{"formula": "EuMn2Sb2 (P-3m1, 5 atoms per cell, X-ray diffraction)", "source": "lab-measured", "unit cell volume [Å³]": 140}